First-principles data

1. zirconium tantalum silicide (Zr3Ta5Si8) (Pm, monoclinic): r2SCAN mean atomic volume 16.0 Å^3/atom
2. La2Ni5Si3 (Ibam): r2SCAN mean atomic volume 16.0 Å^3/atom
3. ZrWAg intermetallic (P4/nmm, tetragonal): HISS+SOC mean atomic volume 18.2 Å^3/atom
4. Heusler HfPd2Sn, (001) plane strained biaxially by -0.8%: r2SCAN mean atomic volume 17.7 Å^3/atom
5. potassium silver iron fluoride (K2AgFeF6) (Fm-3m, cubic): r2SCAN+U mean atomic volume 15.8 Å^3/atom
6. cesium thallium palladium selenide (CsTlPdSe2) (Imm2, orthorhombic): r2SCAN mean atomic volume 30.9 Å^3/atom
7. InGa3BBi5 (R3m): r2SCAN+SOC mean atomic volume 31.4 Å^3/atom
8. cubic GaSb: LDA mean atomic volume 27.6 Å^3/atom
9. SrBi2HfO6 (R3), at 9 GPa: r2SCAN mean atomic volume 14.3 Å^3/atom
10. yttrium platinum boride (Y2Pt6B) (Fm-3m, cubic): PBEsol mean atomic volume 16.0 Å^3/atom
11. Fe3PdPt12 intermetallic (P4/mmm, tetragonal): r2SCAN mean atomic volume 14.8 Å^3/atom
12. sodium lutetium telluride (NaLuTe2) (R-3m, rhombohedral): r2SCAN+rVV10 mean atomic volume 30.0 Å^3/atom
13. C15 HfCo2 (Fd-3m): r2SCAN mean atomic volume 13.6 Å^3/atom; vs experimental value: volume = 13.68 Å³/atom (diffraction)
14. lutetium tungsten oxide (Lu6WO12) (P2_1/c, monoclinic): r2SCAN mean atomic volume 12.9 Å^3/atom
15. Fe2GeS4 (I-4, tetragonal): r2SCAN mean atomic volume 20.6 Å^3/atom
16. TiRh2Al intermetallic (I4/mmm, tetragonal): PET-MAD-S 1.6 (machine-learned potential) mean atomic volume 14.1 Å^3/atom
17. Ba2AgAu3 intermetallic (Fmmm, orthorhombic): r2SCAN mean atomic volume 28.6 Å^3/atom
18. Fe8Co2Cu (C2/m): r2SCAN mean atomic volume 11.6 Å^3/atom
19. LaCuGa2 intermetallic (R-3m, rhombohedral): HSE06 mean atomic volume 21.2 Å^3/atom
20. PInO3 (Cmc2_1, orthorhombic): r2SCAN+D3(BJ)-ATM mean atomic volume 13.3 Å^3/atom
21. TiOF2 (C222_1, orthorhombic): r2SCAN+rVV10 mean atomic volume 12.1 Å^3/atom
22. Zn5Al intermetallic (P4/mmm, tetragonal): r2SCAN mean atomic volume 14.6 Å^3/atom
23. sodium neptunium tantalum oxide (NaNpTaO6) (P-31c, trigonal): r2SCAN mean atomic volume 14.3 Å^3/atom
24. MgMnSn intermetallic (Pnma, orthorhombic): r2SCAN mean atomic volume 21.3 Å^3/atom
25. Hf4PbSiAs6 (I-42m, tetragonal): rMS-RPBEl mean atomic volume 19.3 Å^3/atom
26. nickel palladium antimonide (NiPdSb6) (C2/m, monoclinic): r2SCAN+rVV10 mean atomic volume 25.2 Å^3/atom
27. titanium tungsten oxide (Ti2WO7) (P2_1/m, monoclinic): r2SCAN+rVV10 mean atomic volume 11.7 Å^3/atom
28. Hf5Mn4Ru (P4/mmm): PBEsol mean atomic volume 15.5 Å^3/atom
29. TiNi15Zn4 (P4/mmm): r2SCAN mean atomic volume 11.1 Å^3/atom
30. Pb2Zn2Se3Te (C2): vdW-DF mean atomic volume 35.0 Å^3/atom
31. CsGeVF6 (P1, triclinic): r2SCAN+U mean atomic volume 18.8 Å^3/atom
32. AlB2P3 (P3m1, trigonal), uniaxial strain ε = -0.75% along [0001]: PBEsol mean atomic volume 14.2 Å^3/atom